La5Pt6In11 [Cmmm, orthorhombic] / DFT-r2SCAN / average net Bader charge per La atom: 1.52 e / average net Bader charge per Pt atom: -1.36 e / average net Bader charge per In atom: 0.05 e
Fm-3m TiC(100) on R-3m SrZrN2(10-14) / r²SCAN+rVV10 / shortest interatomic distance across the interface: 2.06 Å / dipole-induced potential shift at the interface: 1.74 eV
MgNiPdIn [F-43m, cubic] / DFT-r2SCAN / elastic tensor component C11: 137 GPa / elastic tensor component C12: 114 GPa / elastic tensor component C44: 72.8 GPa
film of Zn2SnO4(101) [spinel (111)] on TaBO4(100) / r²SCAN+rVV10 with HSE06 band edges / valence band offset of Zn2SnO4 with respect to TaBO4: 1.57 eV / conduction band offset of Zn2SnO4 with respect to TaBO4: -0.909 eV
HfTiRu2 [Fm-3m] / DFT-r2SCAN / bare intraband plasma frequency ħω_p: 3.30 eV / ħω of the lowest plasmon: 10.45 eV / solar-weighted absorptance of an optically thick sample: 45 % / visible light transmittance of a 10 nm film: 15 % / avg. Im ε_inter for λ from 800 to 2500 nm: 24
BaZrN2 [P4/nmm] / DFT-r2SCAN (remark: without LO-TO splitting) / highest Γ-point phonon frequency: 713 1/cm
V4Ru5Cu [P4/mmm, tetragonal] / DFT-r2SCAN / Curie point: 122 K / magnetic ordering temperature in the mean-field approximation: 165 K / paramagnetic Curie temperature θp: 165 K / magnon bandwidth: 295 meV
Rb2FeSnBr6 [Immm, orthorhombic] / r²SCAN+U+rVV10 / hull distance: 52 meV/atom / ρ_calc: 4.13 g/cm^3 / DFT+SOC formation energy: -1.275 eV/atom
AcAgSO6 [P312] / DFT-PBEsol / electronic DOS in a window of about ±0.2 eV centered on the Fermi energy: 0.896 states/eV per atom
Zn8TeSe7 [F-43m, cubic], Se vacancy (V_{Se}), Wyckoff position 24g (0.5, 0.25, 0.25) / r²SCAN with HSE06 band edges (remark: further charges may be stable) / ZPL position for electron capture by a center of charge +1: 1.49 eV / reorganisation energy λ for electron capture by a centre of charge +1: 1.11 eV / average phonon energy ⟨ħω⟩ for electron trapping at a defect of charge +1: 13 meV / Huang–Rhys factor (lower bound) for electron capture in the +1 charge state: 86.8 / classical energy barrier to non-radiative electron capture by the defect in charge state +1: 0.03 eV
K2SnAs2O6 [P-3m1, trigonal] / DFT-r2SCAN / hull distance: 32 meV/atom / cohesion energy: 4.21 eV/atom / ρ_calc: 4.27 g/cm^3 / DFT+SOC formation energy: -1.688 eV/atom
CsBa2Ni2H11 [I4/mmm, tetragonal] / DFT-r2SCAN / calculated energy band gap: 0.5 eV
CaNi2Si2 [I4/mmm] / DFT-r2SCAN / size of the Ni NMR quadrupolar coupling CQ: 1.89 MHz / highest nuclear quadrupole resonance frequency of nickel: 0.944 MHz / electric field gradient (EFG) Vzz at silicon nuclei: 2.31 ×10²¹ V/m² / asymmetry parameter of the electric field gradient at Si: 0.00
GaP(100)/La2Sn2O7(100) junction / r²SCAN+rVV10 / shortest interatomic distance across the interface: 1.89 Å
C10H7Br3N2O [P-1, triclinic] / r²SCAN+rVV10 / average Bader volume of C: 9.3 Å3 / average Bader volume of H: 5.8 Å3 / average Bader volume of O: 16.0 Å3 / average Bader volume of N: 12.6 Å3 / average Bader volume of Br: 35.2 Å3
WTi2IrO8 [Cmm2], -1.5% uniaxial strain along [001] / PBEsol+DMFT / largest lasting magnetic moment of any d shell in the paramagnetic regime: 0.065 μB / largest instantaneous d-shell magnetic moment: 1.192 μB / quasi-particle mass in units of the bare band mass: 1.028
NaAgSrBr4 [Imma] / r²SCAN+rVV10 / ΔEf: -1.6 eV/atom
YInSe2 [R-3m, rhombohedral] / DFT-PBEsol / cell length a: 4.062 Å / c-axis lattice parameter: 22.80 Å / ρ_calc: 5.529 g/cm^3 / mean nearest-neighbour distance: 2.938 Å
TiMnIrRu [P42/mmc] / HSE03 / calculated energy band gap: 0.0 eV
CaPd2Zn9 [P6/mmm, hexagonal] / DFT-r2SCAN / width of the hyperbolic region: 0.00 eV / avg. Im ε_inter for λ from 800 to 2500 nm: 51
Ba2Sr3CaTe6 [C2/m] / r²SCAN+rVV10 / elastic tensor component C44: 36.4 GPa / elastic tensor component C55: 18.2 GPa / elastic tensor component C66: 15.8 GPa / elastic tensor component C15: 9.2 GPa / elastic tensor component C25: -5.1 GPa / elastic tensor component C35: -4.4 GPa
SrGa2Se4 [Cccm, orthorhombic], at 600 kelvin / r²SCAN+rVV10 / phonon frequency below which 50% of the heat is carried for a grain size of 100 nm: 46 1/cm / phonon frequency below which 90% of the heat is carried for a grain size of 100 nm: 132 1/cm
monolayer phosphorene/Rh(110) / r²SCAN+rVV10 (remark: the sheet didn't stay whole) / Wad (unrelaxed): 5.49 J m-2 / interlayer spacing at the contact: 1.58 Å / contact work function: 4.53 eV
UCoGa5 [P4/mmm] / DFT-r2SCAN (remark: without LO-TO splitting) / highest Γ-point phonon frequency: 262 1/cm
Pd2PtCu [Cmmm, orthorhombic], (110) surface plane / DFT-r2SCAN / surface energy γ: 1.6 J m-2
MgIr2Sn [P4/mmm, tetragonal] / DFT-r2SCAN / D(EF): 0.50 per eV per atom
TaNi6Al [P4/mmm, tetragonal] / DFT-r2SCAN / (ρλ)_max (worst transport axis): 52.3 ×10⁻¹⁶ Ω m²
half-Heusler NdPdBi / DFT-HSE06 / undoped Seebeck coefficient at 300 K in the density-of-states scattering model: 540 uV/K / undoped Seebeck coefficient at 600 K in the density-of-states scattering model: 283 uV/K / undoped Seebeck coefficient at 900 K in the density-of-states scattering model: 196 uV/K
Magnéli phase V5O9 [P-1, triclinic] / r²SCANh / volume per atom: 10 Å^3/atom; vs observed: volume 10.00 Å³/atom (diffraction)
Cu2Mg(PO4)2 [P2_1/c, monoclinic] / Slack's formula on r²SCAN+U's elastic constants / Slack-model lattice thermal conductivity κL at 300 K: 3.79 W/(m K)
Y4CoCr3O12 [P-1] / r²SCAN+U / bulk modulus B: 205 GPa
Ca2MgBiSb [Cmc2_1, orthorhombic], p-type conduction / r²SCAN + spin-orbit coupling (remark: The undoped crystal's own electrons and holes change the coefficient by 10 μV/K or more up to 10¹⁹ per cm³ at 600 K and up to 10¹⁹ at 900 K, and the second set's often at heavier doping and lower temperature too. Those values hang on the gap, and on giving electrons and holes the same relaxation time. r2SCAN usually makes a gap too narrow. HSE06 gives these bands a gap of 0.35 eV) / 300 K Seebeck coefficient when doped to 1e+18 carriers per cubic centimeter: 306 uV/K / 300 K Seebeck coefficient when doped to 1e+19 carriers per cubic centimeter: 135 uV/K / 300 K Seebeck coefficient when doped to 1e+20 carriers per cubic centimeter: 53 uV/K